Computed values

NiMoWTi (F-43m, cubic) by RPBE -> average DOS within approximately ±0.2 eV of the Fermi level 1.253 states/eV per atom, mean magnitude of the group velocity on the Fermi surface 2.643 10⁵ m/s
Sc₂Ni₃S₂ (R-3m, rhombohedral) by DFT (r2SCAN) -> average DOS within approximately ±0.2 eV of the Fermi level 0.420 states/eV per atom
CdSnPbTe₃ (I4mm, tetragonal) by DFT (PBEsol) -> average DOS within approximately ±0.2 eV of the Fermi level 0.165 states/eV per atom
ZrVB2 (P4/mmm) by DFT (r2SCAN) -> average DOS within approximately ±0.2 eV of the Fermi level 0.362 states/eV per atom, mean magnitude of the group velocity on the Fermi surface 6.607 10⁵ m/s
Cu (Fm-3m) by LDA (VWN) -> average DOS within approximately ±0.2 eV of the Fermi level 0.295 states/eV per atom, mean magnitude of the group velocity on the Fermi surface 11.00 10⁵ m/s, direction-averaged Drude plasma frequency 9.142 eV, mean ρ_0 × λ over crystal directions 6.506 10⁻¹⁶ Ω m² [observed: plasma energy 8.4 eV (300 K, infrared Drude fit)]
HfV3 (P4/mmm) by DFT (PBE) -> average DOS within approximately ±0.2 eV of the Fermi level 1.549 states/eV per atom, mean magnitude of the group velocity on the Fermi surface 2.890 10⁵ m/s
Al₂Ti₄CN (P-3m1, trigonal) by WC -> average DOS within approximately ±0.2 eV of the Fermi level 0.450 states/eV per atom
Al₅Pt (P4/mmm, tetragonal), in the NiAl₅ lattice by DFT (PBEsol) -> average DOS within approximately ±0.2 eV of the Fermi level 0.367 states/eV per atom
MoNbTi₂N₄ (Cmmm, orthorhombic) by r2SCAN+D3(BJ)-ATM+SOC -> average DOS within approximately ±0.2 eV of the Fermi level 0.470 states/eV per atom
φ-In₂Ag (I4/mcm, tetragonal), -1% (001) biaxial strain by DFT (PBEsol) -> average DOS within approximately ±0.2 eV of the Fermi level 0.390 states/eV per atom, direction-averaged Drude plasma frequency 8.132 eV, in-plane Drude plasma frequency 8.296 eV, c-axis Drude plasma frequency 7.792 eV, mean ρ_0 × λ over crystal directions 9.335 10⁻¹⁶ Ω m², in-plane ρλ product 9.053 10⁻¹⁶ Ω m²
rock-salt tin arsenide by DFT (PBEsol) -> average DOS within approximately ±0.2 eV of the Fermi level 0.311 states/eV per atom, mean magnitude of the group velocity on the Fermi surface 15.12 10⁵ m/s, direction-averaged Drude plasma frequency 8.870 eV, mean ρ_0 × λ over crystal directions 9.389 10⁻¹⁶ Ω m²
hexagonal tantalum diboride by DFT (PBEsol) -> average DOS within approximately ±0.2 eV of the Fermi level 0.322 states/eV per atom, mean magnitude of the group velocity on the Fermi surface 8.923 10⁵ m/s, Hill shear modulus 214.4 GPa, VRH Young's modulus 525.7 GPa, elastic stiffness coefficient c11 627.5 GPa, elastic stiffness coefficient c12 151.0 GPa [observed: shear modulus 228 GPa (powder), Young's modulus 551 GPa (powder)]
211 MAX phase AlTi₂C, +3% (0001) biaxial strain by DFT (PBE) -> average DOS within approximately ±0.2 eV of the Fermi level 0.345 states/eV per atom, E(ε) − E(0) 24.67 meV/atom, average in-plane stress (tensile positive) 9.027 GPa
TaNb₂C₃ (P-3m1, trigonal) by DFT (PBE) -> average DOS within approximately ±0.2 eV of the Fermi level 0.314 states/eV per atom
Ta3Si (Pm-3n), on the lattice of V3Si by PBE+rVV10L -> average DOS within approximately ±0.2 eV of the Fermi level 0.716 states/eV per atom
NiPtSe₂, two-dimensional (2D) nanosheet, 180°-twisted bilayer, Se-on-Se stacking by PBE+D3(BJ) -> average DOS within approximately ±0.2 eV of the Fermi level 0.513 states/eV per atom, adhesion energy between the two layers 0.691 J m⁻²
Pd₂LiSi (Fm-3m, cubic) by DFT (LDA) -> average DOS within approximately ±0.2 eV of the Fermi level 0.410 states/eV per atom, mean magnitude of the group velocity on the Fermi surface 7.719 10⁵ m/s
rock-salt HfN (Fm-3m) by DFT (LDA) -> average DOS within approximately ±0.2 eV of the Fermi level 0.293 states/eV per atom, mean magnitude of the group velocity on the Fermi surface 11.24 10⁵ m/s
MoP (P-6m2), -1% uniaxial strain along [11-20] by DFT (PBEsol) -> average DOS within approximately ±0.2 eV of the Fermi level 0.376 states/eV per atom, mean magnitude of the group velocity on the Fermi surface 6.409 10⁵ m/s, direction-averaged Drude plasma frequency 5.601 eV, mean ρ_0 × λ over crystal directions 10.99 10⁻¹⁶ Ω m², E(ε) − E(0) 1.265 meV/atom, tension-positive uniaxial stress -2.978 GPa
ordered Hf₀.₂₅Zr₀.₇₅ (P6₃/mmc, hexagonal) by revPBE -> average DOS within approximately ±0.2 eV of the Fermi level 0.903 states/eV per atom
AlBaSi (P-6m2, hexagonal), in the BaAlGe lattice by DFT (r2SCAN) -> average DOS within approximately ±0.2 eV of the Fermi level 0.478 states/eV per atom, mean magnitude of the group velocity on the Fermi surface 4.746 10⁵ m/s, Hill shear modulus 38.54 GPa, VRH Young's modulus 90.77 GPa, elastic stiffness coefficient c11 112.6 GPa, elastic stiffness coefficient c12 26.01 GPa
CdAgCu2 (P4/mmm) by DFT (PBEsol) -> average DOS within approximately ±0.2 eV of the Fermi level 0.289 states/eV per atom
Hg₂Na (Fd-3m, cubic) by WC -> average DOS within approximately ±0.2 eV of the Fermi level 0.373 states/eV per atom
AlB2-type magnesium diboride by DFT (LDA) -> average DOS within approximately ±0.2 eV of the Fermi level 0.231 states/eV per atom, mean magnitude of the group velocity on the Fermi surface 8.402 10⁵ m/s, direction-averaged Drude plasma frequency 7.189 eV, in-plane Drude plasma frequency 7.332 eV, c-axis Drude plasma frequency 6.895 eV, mean ρ_0 × λ over crystal directions 8.784 10⁻¹⁶ Ω m² [observed: plasma energy 6.3 eV (in the basal plane, 295 K, ellipsometry and reflectivity), plasma energy 6.3 eV (roughly, along c, from the spectral weight below 1.7 eV, at room temperature, by ellipsometry and reflectivity, on a single crystal)]
Heusler AlCu₂Zr (Fm-3m, cubic) by DFT (r2SCAN) -> average DOS within approximately ±0.2 eV of the Fermi level 0.296 states/eV per atom, mean magnitude of the group velocity on the Fermi surface 7.581 10⁵ m/s
SnSeTe, two-dimensional (2D) nanosheet, parallel bilayer, Te-on-Te stacking by PBE+D3(BJ) -> average DOS within approximately ±0.2 eV of the Fermi level 0.313 states/eV per atom, adhesion energy between the two layers 0.398 J m⁻²
B2 NiBe by DFT (PBE) -> average DOS within approximately ±0.2 eV of the Fermi level 0.493 states/eV per atom, mean magnitude of the group velocity on the Fermi surface 4.456 10⁵ m/s
CoSn₂ (I4/mcm, tetragonal) by DFT (PBEsol) -> average DOS within approximately ±0.2 eV of the Fermi level 0.496 states/eV per atom, direction-averaged Drude plasma frequency 4.530 eV, in-plane Drude plasma frequency 4.888 eV, c-axis Drude plasma frequency 3.712 eV, mean ρ_0 × λ over crystal directions 13.88 10⁻¹⁶ Ω m², in-plane ρλ product 12.08 10⁻¹⁶ Ω m²
MnFe2Ni3 (P2/m), (001) surface, 18.2 Å film by DFT (LDA) -> average DOS within approximately ±0.2 eV of the Fermi level 1.164 states/eV per atom, electron spin polarization in an energy window around E_F 3.83 %, maximum local spin moment 2.797 Bohr magnetons
CrB-type nickel monoboride, +3% (001) biaxial strain by LDA (VWN) -> average DOS within approximately ±0.2 eV of the Fermi level 0.302 states/eV per atom, mean magnitude of the group velocity on the Fermi surface 4.331 10⁵ m/s
MnP-type palladium monosilicide (Pnma, orthorhombic) by AM05 -> average DOS within approximately ±0.2 eV of the Fermi level 0.251 states/eV per atom
B₂AlP₂As (P3m1, trigonal) by WC -> average DOS within approximately ±0.2 eV of the Fermi level 0.228 states/eV per atom